We ran isotropic Eliashberg theory in r²SCAN on ErB2C2 (space group P4/mbm) and found that its T_c (isotropic Migdal–Eliashberg) is 3.2 K. We ran isotropic Eliashberg theory in PBEsol on intermetallic Tc2PdAl2 (space group No. 139) and found that its T_c (isotropic Migdal–Eliashberg) is 0.0 K. When intermetallic CeRhIn (space group No. 189) is calculated with isotropic Eliashberg theory in PBEsol, the T_c (isotropic Migdal–Eliashberg) is 0.0 K. We ran isotropic Eliashberg theory in PBEsol on titanium indium nitride (Ti2InN) (space group No. 166) and found that its T_c (isotropic Migdal–Eliashberg) is 3.8 K. In experiments on Ti2InN (Cr2AlC type, P63/mmc), the superconducting temperature is 7.3 K (polycrystal, resistivity). When Ti2NH (space group P3m1) is calculated with isotropic Eliashberg theory in PBEsol, the T_c (isotropic Migdal–Eliashberg) is 0.0 K. When CeRuSn (space group C2/m) is calculated with isotropic Eliashberg theory in PBEsol, the T_c (isotropic Migdal–Eliashberg) is 0.0 K. When thorium aluminum germanide (ThAl2Ge2) (space group No. 164) is calculated with isotropic Eliashberg theory in r²SCAN, the T_c (isotropic Migdal–Eliashberg) is 1.0 K. When palladium silver hydride (Pd2AgH2) (space group No. 164) is calculated with isotropic Eliashberg theory in PBEsol, the T_c (isotropic Migdal–Eliashberg) is 0.0 K. We ran isotropic Eliashberg theory in PBEsol on Ba2SrCa (space group Fm-3m) and found that its T_c (isotropic Migdal–Eliashberg) is 0.0 K. When intermetallic LiLa2Pb (space group No. 225) is calculated with isotropic Eliashberg theory in PBEsol, the T_c (isotropic Migdal–Eliashberg) is 0.2 K. We ran isotropic Eliashberg theory in PBEsol on intermetallic Lu2IrPt (space group No. 225) and found that its T_c (isotropic Migdal–Eliashberg) is 0.0 K. We ran isotropic Eliashberg theory in PBEsol on intermetallic IrBe2 (space group No. 139) and found that its T_c (isotropic Migdal–Eliashberg) is 0.2 K. We ran isotropic Eliashberg theory in PBEsol on intermetallic PdSn2 (space group No. 225) and found that its T_c (isotropic Migdal–Eliashberg) is 0.3 K. In experiments on PdSn2 (phase not stated), the superconducting temperature is 3.34 K. We ran isotropic Eliashberg theory in PBEsol on lanthanum cobalt carbide (LaCoC2) (space group No. 38) and found that its T_c (isotropic Migdal–Eliashberg) is 0.0 K. When intermetallic Lu2IrPd (space group No. 225) is calculated with isotropic Eliashberg theory in PBEsol, the T_c (isotropic Migdal–Eliashberg) is 0.0 K. When intermetallic Ca2TlPb (space group No. 225) is calculated with isotropic Eliashberg theory in PBEsol, the T_c (isotropic Migdal–Eliashberg) is 0.5 K. We ran isotropic Eliashberg theory in PBEsol on scandium thallium carbide (Sc2Tl2C) (space group No. 164) and found that its T_c (isotropic Migdal–Eliashberg) is 0.0 K. When intermetallic CaPdBi (space group No. 216) is calculated with isotropic Eliashberg theory in PBEsol, the T_c (isotropic Migdal–Eliashberg) is 0.4 K. We ran isotropic Eliashberg theory in PBEsol on orthorhombic OsB2 (space group Pmmn) and found that its T_c (isotropic Migdal–Eliashberg) is 1.0 K. In the lab, it shows a superconducting temperature of 2.1 K (by heat capacity, on a single crystal). When thallium lead selenide (Tl2PbSe3) (space group No. 139) is calculated with isotropic Eliashberg theory in PBEsol, the T_c (isotropic Migdal–Eliashberg) is 3.9 K. When C2SY2 (space group No. 12) is calculated with isotropic Eliashberg theory in PBEsol, the T_c (isotropic Migdal–Eliashberg) is 1.2 K. When barium iridium phosphide (BaIrP) (space group No. 198) is calculated with isotropic Eliashberg theory in PBEsol, the T_c (isotropic Migdal–Eliashberg) is 0.0 K. We ran isotropic Eliashberg theory in PBEsol on intermetallic Ca2GaSn (space group No. 38) and found that its T_c (isotropic Migdal–Eliashberg) is 0.0 K. We ran isotropic Eliashberg theory in PBEsol on intermetallic Li2CaAl (space group No. 225) and found that its T_c (isotropic Migdal–Eliashberg) is 1.7 K. When BaPdIn (space group P213) is calculated with isotropic Eliashberg theory in PBEsol, the T_c (isotropic Migdal–Eliashberg) is 0.4 K. When intermetallic La3Mg (space group No. 221) is calculated with isotropic Eliashberg theory in PBEsol, the T_c (isotropic Migdal–Eliashberg) is 6.5 K. When LaPtIn (space group P-62m) is calculated with isotropic Eliashberg theory in PBEsol, the T_c (isotropic Migdal–Eliashberg) is 0.5 K. When intermetallic Sr3Ca (space group No. 221) is calculated with isotropic Eliashberg theory in PBEsol, the T_c (isotropic Migdal–Eliashberg) is 0.0 K. We ran isotropic Eliashberg theory in PBEsol on zincblende palladium hydride and found that its T_c (isotropic Migdal–Eliashberg) is 0.0 K. Measurements on PdH (NaCl type, Fm-3m) find a superconducting temperature of 9 K (approximate value). When TiAl3-type Pd3Tl (space group I4/mmm) is calculated with isotropic Eliashberg theory in PBEsol, the T_c (isotropic Migdal–Eliashberg) is 0.0 K. We ran isotropic Eliashberg theory in PBEsol on intermetallic YRhSn (space group No. 189) and found that its T_c (isotropic Migdal–Eliashberg) is 0.9 K. When LiTi2S4 (space group C2/m) is calculated with isotropic Eliashberg theory in PBEsol, the T_c (isotropic Migdal–Eliashberg) is 0.3 K.